First-principles data

Within HSE06 hybrid DFT, LaTmS3 (Pnma) (remark: 4f levels left out) is found to have a calculated smallest valence-to-conduction band separation at the same k-point of 1.60 eV. Experiment gives it a band gap of 1.6 eV (diffuse reflectance).

HgC2S2O6F6 (R-3) was studied in HSE06+D3, where its calculated smallest valence-to-conduction band separation at the same k-point equals 5.30 eV, its calculated Eg^SOC equals 5.24 eV, its ρ equals 3.37 g/cm³ and its E_hull (compound itself excluded from the hull) equals 148 meV atom⁻¹.

Ac6CdGe2S14 (P3) was studied in r²SCAN+rVV10, where its calculated smallest valence-to-conduction band separation at the same k-point equals 2.62 eV and its calculated Eg^SOC equals 2.54 eV.

Within r2SCAN meta-GGA, LiPuClF4 (C2/m, no. 12) is found to have a calculated smallest valence-to-conduction band separation at the same k-point of 1.70 eV and a calculated Eg^SOC of 1.57 eV.

Within HSE06 hybrid DFT, ScPSe4 (P-1, no. 2) is found to have a calculated smallest valence-to-conduction band separation at the same k-point of 1.82 eV and a calculated Eg^SOC of 1.73 eV.

ZnV3(P2O7)2 (P21/c, no. 14) was studied in HSE06 hybrid DFT, where its calculated smallest valence-to-conduction band separation at the same k-point equals 2.64 eV.

Sr2Cd(BO3)2 (C2/m, no. 12) was studied in r2SCAN meta-GGA, where its calculated smallest valence-to-conduction band separation at the same k-point equals 3.93 eV.

Within HSE06 hybrid DFT, RbLaIn2Br6 (R3) is found to have a calculated smallest valence-to-conduction band separation at the same k-point of 4.11 eV and a calculated Eg^SOC of 3.80 eV.

Within HSE06 hybrid DFT, C28H16N10NiS4 (I-4, no. 82) is found to have a calculated smallest valence-to-conduction band separation at the same k-point of 2.29 eV.

CaY2Te4 (calcium yttrium telluride) (Imma, no. 74) was studied in HSE06 hybrid DFT, where its calculated smallest valence-to-conduction band separation at the same k-point equals 1.19 eV, its calculated Eg^SOC equals 0.89 eV and its calculated smallest direct gap including spin–orbit coupling (SOC) equals 0.89 eV.

Within HSE06 hybrid DFT, BaLaF5 (barium lanthanum fluoride) (P4/mmm, no. 123) is found to have a calculated smallest valence-to-conduction band separation at the same k-point of 8.09 eV and a calculated Eg^SOC of 8.07 eV.

Within HSE06 hybrid DFT, AgZn2GaTe4 (silver zinc gallium telluride) (I-42m, no. 121) is found to have a calculated smallest valence-to-conduction band separation at the same k-point of 1.74 eV, a calculated Eg^SOC of 1.47 eV and a calculated smallest direct gap including spin–orbit coupling (SOC) of 1.47 eV.

Within HSE06 hybrid DFT, Rb3Nd2SmTe6 (C2/m) (remark: 4f levels left out) is found to have a calculated smallest valence-to-conduction band separation at the same k-point of 2.48 eV, a calculated Eg^SOC of 1.61 eV and a calculated smallest direct gap including spin–orbit coupling (SOC) of 2.36 eV.

GdI3·9H2O (Pmmn, no. 59) was studied in r²SCAN+rVV10, where its calculated smallest valence-to-conduction band separation at the same k-point equals 3.97 eV and its calculated Eg^SOC equals 3.60 eV.

Within GW (G0W0@r²SCAN), Sr2Sb2O7 weberite is found to have a calculated smallest valence-to-conduction band separation at the same k-point of 4.36 eV, a quasiparticle renormalization factor Z at the VBM of 0.77, a quasiparticle renormalization factor Z at the CBM of 0.83, a calculated Eg^SOC of 4.05 eV and a calculated smallest direct gap including spin–orbit coupling (SOC) of 4.36 eV. In the lab, Sr2Sb2O7 (Imma) shows an optical gap of 4.3 eV (from a Tauc plot, at an unstated temperature, by diffuse reflectance, on a powder).

SrHfO3 (Pnma) was studied in HSE06 hybrid DFT, where its calculated smallest valence-to-conduction band separation at the same k-point equals 5.86 eV. In the lab, SrHfO3 (Pnma) shows a band gap of 6.1 eV (film, spectroscopic ellipsometry).

Ba2ZnN2 (barium zinc nitride) (I4/mmm, no. 139) was studied in HSE06 hybrid DFT, where its calculated smallest valence-to-conduction band separation at the same k-point equals 1.33 eV.

Cd5(SH)S4Br (Pmn21) was studied in HSE06+D3, where its calculated smallest valence-to-conduction band separation at the same k-point equals 2.36 eV, its calculated Eg^SOC equals 2.34 eV, its ρ equals 4.85 g/cm³ and its E_hull (compound itself excluded from the hull) equals 14 meV atom⁻¹.

Ag2Sn3Te4 (silver tin telluride) (C2/m, no. 12) was studied in r²SCAN+rVV10, where its calculated smallest valence-to-conduction band separation at the same k-point equals 0.50 eV and its calculated Eg^SOC equals 0.18 eV.

KTl2InF6 (potassium thallium indium fluoride) (I4/m, no. 87) was studied in HSE06 hybrid DFT, where its calculated smallest valence-to-conduction band separation at the same k-point equals 5.19 eV, its calculated Eg^SOC equals 5.01 eV and its calculated smallest direct gap including spin–orbit coupling (SOC) equals 5.01 eV.

LiCo2O4 (lithium cobalt oxide) (C2/c, no. 15) was studied in r²SCAN+U, where its calculated smallest valence-to-conduction band separation at the same k-point equals 1.53 eV.

Within r²SCAN+U, FeNbO3F (P21/m) is found to have a calculated smallest valence-to-conduction band separation at the same k-point of 2.25 eV.

B1 GaN was studied in HSE06+D3, where its calculated smallest valence-to-conduction band separation at the same k-point equals 4.61 eV, its calculated Eg^SOC equals 2.14 eV, its ρ equals 7.66 g/cm³ and its E_hull (compound itself excluded from the hull) equals 407 meV atom⁻¹. Experiment gives GaN (P63mc) a band gap of 3.44 eV (direct). Experiment gives GaN (wurtzite, P63mc) a band gap of 3.4 eV (optical). Experiment gives GaN (zincblende, wurtzite) a density of 6.1 g/cm³ (300 K).

Within r²SCAN+D3, tetragonal KN3 is found to have a calculated smallest valence-to-conduction band separation at the same k-point of 4.70 eV.

Within r²SCAN+rVV10, Tl2HgBe2Cl6 (thallium mercury beryllium chloride) (P-1, no. 2) is found to have a calculated smallest valence-to-conduction band separation at the same k-point of 3.54 eV and a calculated Eg^SOC of 3.14 eV.

Within r²SCAN+rVV10, Ba2CaUS6 (barium calcium uranium sulfide) (P21/c, no. 14) is found to have a calculated smallest valence-to-conduction band separation at the same k-point of 1.23 eV and a calculated Eg^SOC of 1.07 eV.

Within r²SCAN+rVV10, AgC4O2Br2 (P21/c) is found to have a calculated smallest valence-to-conduction band separation at the same k-point of 3.07 eV.

Y2NiRhO6 (yttrium nickel rhodium oxide) (P21/c, no. 14) was studied in HSE06 hybrid DFT, where its calculated smallest valence-to-conduction band separation at the same k-point equals 1.42 eV.

SrGa2TiO6 (strontium gallium titanium oxide) (C2/c, no. 15) was studied in HSE06 hybrid DFT, where its calculated smallest valence-to-conduction band separation at the same k-point equals 5.46 eV and its calculated Eg^SOC equals 5.34 eV.

BaMoF5 (barium molybdenum fluoride) (P212121, no. 19) was studied in HSE06 hybrid DFT, where its calculated smallest valence-to-conduction band separation at the same k-point equals 4.48 eV.

Within r²SCAN+rVV10, Ca4Sb2S (I4/mmm, no. 139) is found to have a calculated smallest valence-to-conduction band separation at the same k-point of 1.30 eV and a calculated Eg^SOC of 1.02 eV.

LiAuP2 (lithium gold phosphide) (Cc, no. 9) was studied in HSE06 hybrid DFT, where its calculated smallest valence-to-conduction band separation at the same k-point equals 0.99 eV, its calculated Eg^SOC equals 0.66 eV and its calculated smallest direct gap including spin–orbit coupling (SOC) equals 1.03 eV.